Calculated properties

formula	symmetry	case	functional	remark	result	observed
Ti6RhP2	P-62m	-	DFT-r2SCAN	-	spectral width of the indefinite-permittivity range 0.00 eV; average interband ε₂ between 800 and 2500 nm 42	-
Hf4Mo5Mn3	P-6m2	-	DFT-r2SCAN	-	density 10.90 g/cc; atomisation energy per atom 5.41 eV atom⁻¹; DOS at E_F 0.799 per eV per atom	-
Y3Si5 on AlGaAs2(110)	-	-	DFT-r2SCAN	-	interfacial energy 0.0985 J m⁻²	-
Er5O4(SeO3)2Cl3	C2/m	-	DFT-r2SCAN	4f levels left out	E_above_hull 9 meV/atom; density 6.70 g/cc	-
ScSbSe3	P21/m	selenium self-interstitial	r2SCAN+rVV10 with HSE06 band edges	further charges may be stable	(0/-2) transition level above the valence band 0.70 eV; (0/-2) transition level below the conduction band 0.43 eV	-
Al6C3N2	R-3m	interstitial hydrogen, at the chemical potential limit most favorable to the defect	r2SCAN with HSE06 band edges	further charges may be stable	formation energy ΔE_f with the Fermi level at the center of the bandgap 0.60 eV	-
CaNiIn4	Cmcm	-	DFT-r2SCAN	-	elastic shear modulus 32.1 GPa; elastic modulus (E) 82.1 GPa; Poisson's ratio ν 0.28; density 6.90 g/cc; incompressibility K 61.6 GPa; A_U 0.34	-
Sc7Pt2Se2	Imm2	-	DFT-r2SCAN	-	volume per atom 20.7 Å3/atom	-
ZrS0.333Se2.667	P21/m	random-alloy phase	r2SCAN+rVV10	-	mean separation between nearest-neighbor zirconium and selenium atoms 2.80 Å; mean separation between nearest-neighbor zirconium and sulfur atoms 2.74 Å; ⟨d_NN(Se–Se)⟩ 2.35 Å; mean separation between nearest-neighbor selenium and sulfur atoms 2.22 Å; ⟨d_NN(S–S)⟩ 2.08 Å	-
CeCuS2	P21/c	-	DFT-r2SCAN	without scattering by spins	lattice contribution to the thermal conductivity along a at room temperature (Boltzmann transport, r2SCAN functional) 1.08 W m-1 K-1; lattice contribution to the thermal conductivity along b at room temperature (Boltzmann transport, r2SCAN meta-GGA) 1.12 W m-1 K-1; c-axis lattice thermal conductivity at room temperature from the Boltzmann transport equation with r2SCAN 1.09 W m-1 K-1; r2SCAN-BTE orientationally averaged lattice thermal conductivity at room temperature in the isotopically pure limit 1.10 W m-1 K-1; lattice contribution to the thermal conductivity at room temperature, maximized over direction (Boltzmann equation, r2SCAN functional) 1.12 W m-1 K-1	-
CaCdSeS	P3m1	-	r2SCAN+rVV10	-	density 3.93 g/cc; decomposition energy (negative if stable) 166 meV/atom; atomisation energy per atom 3.77 eV atom⁻¹	-
KAmSe2	R-3m	-	r2SCAN+rVV10	-	ρλ figure of merit along the worst transport axis 219 ×10⁻¹⁶ Ω m²; spin polarization P of the electric current 100 %	-
ScRuPb2O6	P21/c	-	PBEsol+DMFT	not the ground state	largest screened d-shell local moment in the paramagnetic phase 2.268 μB; largest instantaneous d-shell magnetic moment 2.595 μB	-
Pd2CrO6	P-1	T = 300 K	r2SCAN+rVV10	-	cubic-to-harmonic force ratio in percent at classical thermal displacements 15; percentage share of four-phonon interactions in the scattering of heat-conducting phonons 9; off-diagonal contribution to lattice thermal conductivity in percent 1	-
SrCa2S3	P-3m1	-	DFT-r2SCAN	-	B_0 58 GPa	-
MgIn2Te4 (magnesium indium telluride)	I-4	-	r2SCAN and r2SCAN+rVV10	signs depend on the cell's orientation	linear electro-optic coefficient r63 -5.86 pm/V; linear electro-optic coefficient r41 -5.46 pm/V; linear electro-optic coefficient r51 1.09 pm/V; linear electro-optic coefficient r13 1.08 pm/V	-
Li2SrSnSe4	I-42m	(100)-oriented surface, 3.5 Å thick film	r2SCAN+SOC	doubtful: it includes the strain energy of another functional's geometry	surface formation energy 0.38 J m⁻²	-
Ir2ZrAl	I4/mmm	-	DFT-r2SCAN	-	ω_p 5.15 eV; Fermi velocity v_F (rms) 8.95 ×10⁵ m/s; figure of merit ρ_0λ 16.8 ×10⁻¹⁶ Ω m²; smallest intraband plasma frequency 1.29 eV; highest plasma frequency ω_p in any direction 8.74 eV; resistivity × MFP along the best axis 5.88 ×10⁻¹⁶ Ω m²	-
P42/mnm IrO2(100) on P42/mnm MgTa2O6(100)	-	-	r2SCAN+rVV10	this method failed a lab check: work of separation	work of separation per unit area 1.44 J m⁻²	-
Rb2KNpO5	Immm	-	DFT-r2SCAN	-	first-neighbor distance r(Np–O) 1.95 Å; first-neighbor distance r(Rb–O) 2.81 Å; first-neighbor distance r(K–O) 3.11 Å	-
CrTi6O12	P-1	-	r2SCAN+U	-	vibrational Helmholtz free energy at 50 K 73 meV/atom; vibrational Helmholtz free energy at 100 K 72 meV/atom; vibrational Helmholtz free energy at 200 K 66 meV/atom; vibrational Helmholtz free energy at 298 K 54 meV/atom; vibrational Helmholtz free energy at 600 K -20 meV/atom; vibrational Helmholtz free energy at 1000 K -173 meV/atom	-
Ba4Nb2TeO12	R3m	antimony-for-tellurium substitution, at the chemical potential limit most favorable to the defect	r2SCAN with HSE06 band edges	-	formation energy (charge 0, Fermi level at VBM) 1.66 eV; formation energy (charge -1, Fermi level at VBM) 2.82 eV	-
La3CoIn	P1	-	DFT-r2SCAN	-	density of electronic states at ε_F 0.81 per eV per atom	-
Cd(BF4)I	C2/m	-	r2SCAN+rVV10	-	E_above_hull 56 meV/atom; atomisation energy per atom 4.23 eV atom⁻¹; density 4.18 g/cc; SOC-corrected formation energy -2.426 eV atom⁻¹	-
Ba2Pt6AlSi	R-3m	-	DFT-r2SCAN	-	ρλ figure of merit along the worst transport axis 60.8 ×10⁻¹⁶ Ω m²	-
TaMoCo5Pt	P1	-	DFT-r2SCAN	doubtful	formation enthalpy -0.10 eV atom⁻¹	-
LiBaNpO5	C2/c	-	r2SCAN shifted to the HSE06 gap	-	RI (long-wavelength limit) 1.99; high-frequency dielectric constant ε_∞ 3.95; real refractive index (589 nm) 2.06; static electronic birefringence 0.079; Δn at 589 nm 0.066; Abbe value 19	-
YNbON2	Pmc21	-	DFT-r2SCAN	-	first-neighbor distance r(Nb–N) 1.93 Å; first-neighbor distance r(Nb–O) 2.05 Å; first-neighbor distance r(Y–N) 2.26 Å; first-neighbor distance r(Y–O) 2.28 Å	-
HfCuSn	P63mc	-	DFT-r2SCAN	-	vibrational Helmholtz free energy at 50 K 24 meV/atom; vibrational Helmholtz free energy at 100 K 19 meV/atom; vibrational Helmholtz free energy at 200 K -5 meV/atom; vibrational Helmholtz free energy at 298 K -40 meV/atom; vibrational Helmholtz free energy at 600 K -191 meV/atom; vibrational Helmholtz free energy at 1000 K -450 meV/atom	-
MgY3Ir3Zn2	Amm2	(010)-oriented surface, 18.3 Å thick film	DFT-HSE06	-	calculated E_gap 0.00 eV	-
Ba3CaP2Cl2	Cm	-	DFT-HSE06	-	calculated E_gap 1.91 eV	-
zincblende gallium arsenide	F-43m	-	vdW-DF2	without LO-TO splitting	highest Γ-point phonon frequency 226 cm⁻¹	highest zone-centre phonon 269 cm⁻¹ (far-infrared ellipsometry)